Simulation summary

crystal & space group & system & functional & remark & result & experiment \\
\hline
FeIn$_{2}$AlO$_{6}$ & P$\bar{6}$m2 & - & r2SCAN+U & - & crystallographic density D$_{x}$ 5.97 g/cc & - \\
MgRh$_{6}$Zn$_{5}$ & Immm & - & r²SCAN & - & average Bader charge of Mg 1.60 e; average Bader charge of Rh -0.62 e; average Bader charge of Zn 0.43 e & - \\
Pb$_{3}$Se$_{2}$S & Cmcm & - & r2SCAN+rVV10 & - & crystallographic density D$_{x}$ 8.15 g/cc; crystal binding energy relative to isolated atoms 3.60 eV atom⁻¹ & - \\
RbC$_{4}$N$_{5}$ & P2$_{1}$/c & holes & HSE06 with spin–orbit coupling & The holes are so heavy that they may hop rather than move in bands, which the calculation assumes & thermopower at 600 K for a doping level of 1e+18 cm⁻³ 776 μV K⁻¹; thermopower at 600 K for a doping level of 1e+19 cm⁻³ 578 μV K⁻¹; thermopower at 600 K for a doping level of 1e+20 cm⁻³ 379 μV K⁻¹; thermopower at 600 K for a doping level of 1e+21 cm⁻³ 178 μV K⁻¹ & - \\
La3YTi4O14 & R-3m & - & G0W0 from r2SCAN & - & G0W0-corrected r2SCAN minimum direct band gap 4.74 eV; minimum direct gap minus fundamental gap from G0W0 on top of r2SCAN 0.00 eV & - \\
Ce$_{2}$Ir$_{5}$B$_{2}$ & R$\bar{3}$m & - & r²SCAN & - & shear modulus G 102 GPa; E-modulus 266 GPa; Poisson's ratio 0.30; crystallographic density D$_{x}$ 15.3 g/cc; K 224 GPa; universal anisotropy index A^U 0.50 & - \\
Al$_{2}$BiAs & I$\bar{4}$2d & - & HSE06 & - & electronic part of the relative permittivity (ε$_{el}$) 10.8; refractive index 3.29; birefringence 0.009; reflectance in the transparent region below the gap 0.285; α$_{el}$ 19.6 Å³ per formula unit & - \\
Gd3MgAlS7 & P63 & at 300 K & r²SCAN & - & a-axis lattice thermal conductivity 1.5 W/m-K; κ$_{L}$ along b 1.5 W/m-K; κ$_{L}$,c 2.7 W/m-K & - \\
hexagonal Ni$_{2}$In & P6$_{3}$/mmc & - & mBEEF & - & density of states N(E) averaged over approximately E$_{F}$ ± 0.2 eV 0.666 states/eV per atom & - \\
SrCa$_{4}$Pd$_{2}$ & P2$_{1}$/m & - & r²SCAN & - & Pd 4d electron count per atom (filled states) 9.7; occupied Pd 4d band centre relative to E$_{F}$ -2.91 eV & - \\
FeCu5Pt2 & I4/mmm & - & MACE-MPA-0 (machine-learned potential) & not the ground state & G$_{H}$ 55.88 GPa; aggregate Young's modulus Y (VRH) 150.2 GPa; frequency of the highest optical mode at Γ in the computed cell 232.3 cm⁻¹; Hill-averaged Poisson ratio 0.344; aggregate compressional wave velocity V$_{P}$ 4.404 km/s; isotropic aggregate V$_{S}$ 2.149 km/s & - \\
ordered LaSb$_{0.5}$As$_{0.5}$ & R$\bar{3}$m & - & HSE06 & doubtful: it includes the strain energy of another functional's geometry & formation enthalpy -1.66 eV atom⁻¹ & - \\
Ag$_{2}$In$_{2}$GeSe$_{6}$ & Cc & - & the study of doping limits (r2SCAN, against HSE06's band edges) & - & E$_{C}$ − E$_{F}$ at the n-type doping limit -0.01 eV & - \\
CuPS$_{3}$ & C2/m & - & r2SCAN+rVV10 & - & intraband plasma frequency 1.53 eV; v$_{F}$,rms 2.28 ×10⁵ m/s; bulk resistivity × electron mean free path 50.5 ×10⁻¹⁶ Ω m²; ħω_p,min 0.90 eV; maximum plasma frequency 1.79 eV; resistivity–mean free path product along the best axis 37.9 ×10⁻¹⁶ Ω m² & - \\
La$_{2}$GdMg$_{3}$Ir$_{2}$Pd & Amm2 & - & r²SCAN & - & shortest Mg–Pd distance 2.71 Å; shortest Mg–Ir distance 2.85 Å; shortest Gd–Ir distance 3.02 Å; shortest La–Ir distance 3.04 Å & - \\
Rb$_{2}$NaAl$_{6}$F$_{21}$ & C2 & silicon incorporated on the aluminum sublattice (Si$_\text{Al}$), 4c position, (x, y, z) = (0.19, 0.22, 0.31) & DD-RSH-CAM & By its imaginary polar vibration the perfect crystal would distort at 0 K, and these numbers are for the undistorted form & (+1/-1) thermodynamic transition level above the valence band edge 11.82 eV; (+1/-1) thermodynamic transition level below the conduction band edge 2.76 eV & - \\
chalcopyrite copper aluminium disulphide & I$\bar{4}$2d & T = 300 K & r²SCAN & - & heat-carrier mean free path (median) 310 nm; median v$_{g}$ (heat carriers) 3.2 km/s; median heat-carrier lifetime 82 ps & - \\
CuH$_{3}$IO$_{6}$·H$_{2}$O & P2$_{1}$2$_{1}$2$_{1}$ & - & r2SCAN+rVV10 & - & shear modulus G 28.3 GPa; E-modulus 71.6 GPa; Poisson's ratio 0.26; crystallographic density D$_{x}$ 4.01 g/cc; K 43.8 GPa; universal anisotropy index A^U 1.0 & - \\
L12 PdCu$_{3}$ & - & silver incorporated on the palladium sublattice (Ag$_\text{Pd}$), 1 of 8 replaced & r2SCAN+SOC & - & density of states N(E) averaged over approximately E$_{F}$ ± 0.4 eV 0.311 states/eV per atom & - \\
LaTa$_{7}$O$_{19}$ (lanthanum heptatantalate) & P$\bar{6}$c2 & neutral missing lanthanum atom (v$_\text{La}$), La-rich conditions & r²SCAN & - & formation energy 14.37 eV & - \\
CaAg$_{6}$F$_{8}$ & R$\bar{3}$ & electrons & r2SCAN with spin–orbit coupling & The undoped crystal's own electrons and holes change the coefficient by 10 μV/K or more up to 10¹⁸ per cm³ at 900 K, and the second set's often at heavier doping and lower temperature too. Those values hang on the gap, and on giving electrons and holes the same relaxation time. r2SCAN usually makes a gap too narrow. HSE06 gives these bands a gap of 2.36 eV & thermopower at 300 K for a doping level of 1e+18 cm⁻³ -414 μV K⁻¹; thermopower at 300 K for a doping level of 1e+19 cm⁻³ -222 μV K⁻¹; thermopower at 300 K for a doping level of 1e+20 cm⁻³ -74 μV K⁻¹ & - \\
Cu$_{2}$GaBSe$_{4}$ & I$\bar{4}$ & - & HSE06 & - & formation enthalpy -0.43 eV atom⁻¹ & - \\
SrCaLa$_{2}$Ni & P4/mmm & - & r²SCAN & - & magnetic moment 0.00 μB per atom & - \\
VFeSb & F$\bar{4}$3m & - & r²SCAN & - & 1D u$_{rms}$(V) at 0 K 0.042 Å; 1D u$_{rms}$(Fe) at 0 K 0.040 Å; 1D u$_{rms}$(Sb) at 0 K 0.033 Å & - \\
Ag$_{5}$AuF$_{4}$ & Cm & - & r²SCAN & without LO-TO splitting & highest optical phonon frequency at Γ 294 cm⁻¹ & - \\
BaGa(BO$_{3}$)F$_{2}$ & P6$_{3}$/m & missing boron atom (v$_\text{B}$) & r2SCAN with HSE06 band edges & further charges may be stable & (+2/+1) thermodynamic transition level above the valence band edge 1.76 eV; (+2/+1) thermodynamic transition level below the conduction band edge 5.45 eV; (+1/-1) thermodynamic transition level above the valence band edge 2.96 eV; (+1/-1) thermodynamic transition level below the conduction band edge 4.25 eV; (-1/-3) thermodynamic transition level above the valence band edge 4.12 eV; (-1/-3) thermodynamic transition level below the conduction band edge 3.09 eV & - \\
Ti$_{3}$PtSe$_{8}$ & P$\bar{3}$m1 & constrained to the Hf$_{3}$PtSe$_{8}$ lattice & r2SCAN+D3(BJ) & without LO-TO splitting & highest optical phonon frequency at Γ 273 cm⁻¹ & - \\
SrY$_{2}$O$_{4}$ (strontium yttrate) & Cmcm & - & the learned potential PET-MAD, at its own relaxed structure and not DFT's & - & equilibrium volume predicted by a machine-learned interatomic potential 14.90 A^3/atom; MLIP formation energy (MLIP-relaxed structures) -3.614 eV atom⁻¹; energy relative to competing phases from a machine-learning potential at its own optimized geometries 30 meV per atom & SrY2O4 (Pnma): volume 14.58 Å³/atom (diffraction) \\
CaTh$_{3}$P$_{4}$ & Pm$\bar{3}$m & - & r²SCAN & - & average volume per atom 25.2 A^3/atom & - \\
YNi2Ga2 & I4/mmm & - & r²SCAN & - & imaginary dielectric function ε$_{2}$ (interband only) at 0.5 eV 45; imaginary dielectric function ε$_{2}$ (interband only) at 0.75 eV 39; imaginary dielectric function ε$_{2}$ (interband only) at 1 eV 26; imaginary dielectric function ε$_{2}$ (interband only) at 1.25 eV 15; imaginary dielectric function ε$_{2}$ (interband only) at 1.5 eV 19; imaginary dielectric function ε$_{2}$ (interband only) at 2 eV 13 & - \\
Sr2CaWO6 & P21/c & electrons & HSE06 with spin–orbit coupling & - & thermopower at 600 K for a doping level of 1e+18 cm⁻³ -691 μV K⁻¹; thermopower at 600 K for a doping level of 1e+19 cm⁻³ -494 μV K⁻¹; thermopower at 600 K for a doping level of 1e+20 cm⁻³ -304 μV K⁻¹; thermopower at 600 K for a doping level of 1e+21 cm⁻³ -143 μV K⁻¹ & - \\
GaSb (gallium(III) antimonide) & F$\bar{4}$3m & silicon hopping between interstitial positions, zinc-blende, q=+2 & HSE06 & - & 3D migration energy barrier E$_{m}$ 1.48 eV & - \\